Formula, Space group, Case, Theory, Remark, Result, measured
TlNiAsBr₆, "P312, no. 149", -, r2SCAN+U+rVV10, -, "in-plane (ab) hole effective mass 2.0 m₀; c-axis hole mass mh,c 1.7 m₀", -
La4Au2O9, Pbcn, -, r²SCAN, -, B/G ratio 2.48; longitudinal wave velocity 4.75 km/s; transverse elastic wave velocity vt 2.44 km/s; Debye-averaged speed of sound 2.73 km/s; Debye temperature 326 K; minimum phonon thermal conductivity 0.86 W m⁻¹ K⁻¹, -
Y3CuGeS7, P63, Ge on Y's site, r2SCAN with HSE06 band edges, -, unpaired electron count at charge 0 1; unpaired electron count at charge -1 0.00, -
MgS, "P6₃/m, no. 176", -, r²SCAN, -, calculated direct band gap 3.39 eV, -
CsRb₄CuSb₂, "R3̄m, no. 166", -, r2SCAN+rVV10 shifted to the HSE06 gap, -, calculated absorption onset energy minus bandgap 0.44 eV; lowest photon energy with direct absorption coefficient α_dir ≥ 10 μm⁻¹ 2.29 eV; α_direct at λ = 589 nm 2.4 per μm; ideal PCE at 0.5 μm absorber thickness (direct transitions only) 17.3 %, -
Ni₂Pt₂Cu₃, "C2/m, no. 12", -, r²SCAN, -, atomic volume 12.4 A^3/atom, -
CsCaZrF₇, "Cmcm, no. 63", -, r2SCAN shifted to the HSE06 gap, -, static refractive index n(0) 1.48; high-frequency relative permittivity 2.20; RI at 589 nm 1.49; zero-frequency electronic birefringence Δn(0) 0.011; birefringence Δn at 589 nm 0.011; Abbe number (νd) 87, -
Mn₃Sn₂, "Pnma, no. 62", -, r²SCAN, "metallic, and in good metals electrons carry most of the heat", PBEsol Wiedemann-Franz electronic thermal conductivity κel at 300 K 5.6 W m⁻¹ K⁻¹; B/G ratio 1.31; longitudinal wave velocity 4.43 km/s; transverse elastic wave velocity vt 2.72 km/s; Debye-averaged speed of sound 3.01 km/s; Debye temperature 339 K; minimum phonon thermal conductivity 0.79 W m⁻¹ K⁻¹, -
P2TeS6, R3, "P vacancy, site 3a at 0 0 0, in the growth that favours it most", r2SCAN+rVV10 with HSE06 band edges, -, "E_f(q = +3, EF = E_VBM) 0.23 eV; E_f(q = +1, EF = E_VBM) 0.24 eV; E_f(q = -3, EF = E_VBM) 4.07 eV", -
CaNiGa, "P4/nmm, no. 129", -, r²SCAN, -, "resistivity × MFP, worst axis 26.0 ×10⁻¹⁶ Ω m²", -
Ca₃Cu, "Cmcm, no. 63", -, r2SCAN+rVV10, -, atomic volume 32.2 A^3/atom, -
GaAs, -, gallium–arsenic complex (Ga_As–As_Ga), HSE, -, "Eb ((As_Ga–Ga_As)⁺ formed from As_Ga²⁺ + Ga_As⁻, isolated defects minus complex) 1.92 eV; Eb ((As_Ga–Ga_As)⁰ formed from As_Ga⁺ + Ga_As⁻, isolated defects minus complex) 2.26 eV; Eb ((As_Ga–Ga_As)²⁻ formed from As_Ga⁰ + Ga_As²⁻, isolated defects minus complex) 1.62 eV", -
K₂PdCl₄F₂, "I4/mmm, no. 139", -, HSE, -, calculated direct band gap 2.89 eV; calculated fundamental gap including spin–orbit effects 2.34 eV, -
Y₄Ni₃Si, "Pmm2, no. 25", -, r²SCAN, -, average Bader volume per Y atom 17.0 Å³; average Bader volume per Ni atom 23.8 Å³; average Bader volume per Si atom 26.4 Å³, -
In₆PAs₂Sb₃, "Cm, no. 8", "neutral native arsenic interstitial (Asᵢ), 24-atom cell, from the pure elements", HSE, doubtful: it includes the strain energy of another functional's geometry, formation enthalpy 2.20 eV, -
chalcopyrite ZnGeAs₂, -, at 2 GPa, HSE, -, atomic volume 22.2 A^3/atom, ZnGeAs2 (I-42d) at ambient pressure: volume 22.40 Å³/atom (diffraction)